Computed values

Q: What does r2SCAN, Reuss's bound, as under hydrostatic pressure give for iron oxychloride (space group Pmmn)?
A: The bulk modulus K is 16 GPa.
As measured, it has a bulk modulus of 45 GPa (FeOCl type, 6 K, XRD equation of state).

Task: estimate the r2SCAN+rVV10 result for glassy 39.3La2O3–51.9TiO2–8.9Y2O3 (mol%) (remark: a learned potential made the glass).
Answer: mean Z*_La 4.21 e, mean Z*_O -2.51 e, mean Z*_Ti 4.30 e and mean Z*_Y 3.88 e

Q: What does r²SCAN give for Pd2SnGe (space group P21/c)?
A: The average Pd Bader charge is -0.47 e, the average Sn Bader charge is 0.62 e and the average Ge Bader charge is 0.32 e.

Task: estimate the PBEsol+DMFT result for ZrNbCAs (space group P-3m1) (P-3m1 order with 10% unlike pairs).
Answer: maximum long-time d-shell magnetic moment in the paramagnetic phase 0.000 μ_B, largest equal-time local magnetic moment of any d shell 1.687 μ_B and quasiparticle mass enhancement factor m*/mb 1.028

Q: What does Boltzmann equation in r2SCAN give for PtSe (space group P42/mmc)?
A: The fraction of the phonon thermal conductivity carried by interband tunneling at 300 K (r2SCAN BTE) is 0.20 %, the maximum-to-minimum directional phonon thermal conductivity ratio at 300 K from the r²SCAN functional is 1.1, the lowest directional κL at 300 K (r2SCAN) is 34.49 W/(m K), the mean fractional phonon linewidth ⟨Γ/ω⟩ at T = 300 K from r²SCAN is 0.3 % and the BTE-calculated mean phonon thermal conductivity κph at 300 K using the r²SCAN functional is 37.91 W/(m K).

Q: What does r2SCAN+SOC give for Nb3VMoC5 (space group Cm) (remark: doubtful: it includes the strain energy of another functional's geometry)?
A: The formation energy per atom is -0.49 eV per atom.

Task: estimate the r²SCAN result for ScTa2Co9 (space group R-3m).
Answer: magnetization M 1.16 Bohr magnetons per atom

Q: What does TM give for Tl2RuCl2Br4 (space group C2/m)?
A: The magnetization M is 0.22 Bohr magnetons per atom.

Task: estimate the r²SCAN result for SrAg2SnGe (space group I4mm).
Answer: position of the reflectivity dip 670 nm and dip reflectance 35 %

Task: estimate the GGA-PBEsol result for TaNb2Co9 (space group R-3m) (remark: without LO-TO splitting).
Answer: highest-frequency Γ mode without LO–TO splitting 297 cm^-1

Task: estimate the r²SCAN result for RhPd5Zn6 (space group Cmmm).
Answer: average Rh Bader charge -0.54 e, average Pd Bader charge -0.46 e and average Zn Bader charge 0.48 e

Q: What does r²SCAN give for BaRh4B (space group P6/mmm)?
A: The reflectivity at 450 nm is 57 %, the reflectivity at 550 nm is 59 %, the reflectivity at 633 nm is 62 % and the reflectivity at 650 nm is 62 %.

Q: What does r²SCAN give for Rh3Sn (space group I4/mmm) (-3% biaxial strain in the (100) plane, other dimensions held)?
A: The lowest optical phonon frequency at Γ (imaginary shown as negative) is 158.9 cm^-1.

Q: What does HSE give for Ge on Al's site in amorphous HfAl2O5 (mean over sites) (remark: this method missed its lab check; a learned potential made the glass; only 1 of 6 sites gave a value)?
A: The ε_vert(+1→0) − E_VBM is 5.95 eV and the Ec − E_vert(+1→0) is -0.06 eV.

Q: What does r²SCAN give for Rb2KPbF8 (space group P2/m)?
A: The NV (300 K) is 1.3e+21 cm⁻³, the valence-band separation Ev1 − Ev2 within the VBM spin channel is 0.00 eV and the energy spacing ΔE between the α- and β-spin valence-band tops is 0.04 eV.

Q: What does r2SCAN+U give for the (10-1) surface of Ca5CoO6 (space group C2/m) (ending in Ca5CoO6 over Ca5CoO6, from the bulk band edges)?
A: The surface electron affinity is 0.94 eV.